Calculated properties

Formula	Symmetry	System	measured	Method	Remark	Result
L10 PtZn	-	-	-	r2SCAN	-	imaginary dielectric function ε_2 (interband only) at 0.5 eV 14; imaginary dielectric function ε_2 (interband only) at 0.75 eV 8.5; imaginary dielectric function ε_2 (interband only) at 1 eV 8.8; imaginary dielectric function ε_2 (interband only) at 1.25 eV 11; imaginary dielectric function ε_2 (interband only) at 1.5 eV 12; imaginary dielectric function ε_2 (interband only) at 2 eV 12
CaSn2F6	P-1	Li on Ca's site, in the growth that favours it most	-	r²SCAN+rVV10 with HSE06 band edges	-	E_form at the VBM (q = +1) 1.02 eV; E_form at the VBM (q = 0) 1.68 eV; E_form at the VBM (q = -1) 2.97 eV
GdMoO4	I41/amd	-	-	MACE-MPA-0 (machine-learned potential)	-	incompressibility 111 GPa
BaEuCu2Se2F2	P4mm, no. 99	biaxially strained by +2% in the (001) plane	-	PET-OMat-S (machine-learned potential)	-	volume per atom 19.8 Å³/atom
half-Heusler NbIrGe	F-43m, no. 216	-	-	r²SCAN50	-	calculated band gap 3.67 eV
Sr4MgSb3O12	Im-3m	-	-	r2SCAN	-	D(E_F) with spin-orbit interaction 0.07 per eV per atom
α″-Fe8N	-	-	-	r2SCAN	-	n(Fe 3d) per atom summed over filled states 6.7; centre of gravity of the occupied Fe 3d states with respect to the Fermi energy -2.60 eV; n(N 2p) per atom summed over filled states 4.3; centre of gravity of the occupied N 2p states with respect to the Fermi energy -6.65 eV
YIrAl	Pbcm, no. 57	-	-	r2SCAN	-	ρ × λ (worst axis) 43.1 ×10⁻¹⁶ Ω m²
C14H18O10S2	P-1, no. 2	-	-	r²SCAN+rVV10	-	electron effective mass m_n* (density of states) 9.8 mₑ; effective density of states in the conduction band at 300 K 7.7e+20 per cm³; energy offset of the second conduction band from the first 0.69 eV; effective mass (holes) 5.7 mₑ; hole DOS effective mass 4.5 mₑ; effective DOS N_v (T = 300 K) 2.4e+20 per cm³
Mg2TeSe	I-42d	-	-	r²SCAN and r²SCAN+rVV10	-	max. EO coefficient r_ij 0.68 pm/V; max. electro-optic FOM (n³r) 6.86 pm/V; maximum electro-optic figure of merit n³r/ε (ε along the field) 0.97 pm/V
MoSb	P4/nmm, no. 129	-	-	r²SCAN+rVV10	-	n(Mo 4d) per atom summed over filled states 5.3; centre of gravity of the occupied Mo 4d states with respect to the Fermi energy -2.77 eV; n(Sb 5s) per atom summed over filled states 1.7; centre of gravity of the occupied Sb 5s states with respect to the Fermi energy -9.20 eV; n(Sb 5p) per atom summed over filled states 3.1; centre of gravity of the occupied Sb 5p states with respect to the Fermi energy -3.64 eV
aravaipaite (Pb3AlF9·H2O)	P-1, no. 2	-	-	r2SCAN	-	hole effective mass m_h* at 23° from [100] 13 mₑ; effective hole mass 11° away from the [01−1] direction 33 mₑ
Mn2AlSi	P4/mmm, no. 123	-	-	optPBE-vdW	without LO-TO splitting	highest phonon wavenumber at q = 0 (without LO–TO splitting) 335 cm^-1
Sn2TiO4	P42/mbc	+4.5% biaxial strain in the (001) plane	unstrained Sn2TiO4 (P42/mbc): band gap = 1.5 eV (powder, surface photovoltage spectroscopy)	HSE06	-	calculated band gap 2.20 eV
Ca2CuTeO6	P21/c, no. 14	-	-	r²SCAN+U	-	average Ca Bader charge 1.62 e; average Cu Bader charge 1.30 e; average Te Bader charge 3.39 e; average O Bader charge -1.32 e
HgZnTe2	Cm, no. 8	electrons	-	r²SCAN+SOC	The undoped crystal's own electrons and holes change the coefficient by 10 μV/K or more up to 10¹⁸ per cm³ at 900 K, and the second set's often at heavier doping and lower temperature too. Those values hang on the gap, and on giving electrons and holes the same relaxation time. r2SCAN usually makes a gap too narrow. HSE06 gives these bands a gap of 0.72 eV	maximum power factor divided by relaxation time at 300 K 0.73 ×10¹⁰ W/(m K² s); maximum power factor divided by relaxation time at 600 K 2.1 ×10¹⁰ W/(m K² s); maximum power factor divided by relaxation time at 900 K 5.2 ×10¹⁰ W/(m K² s)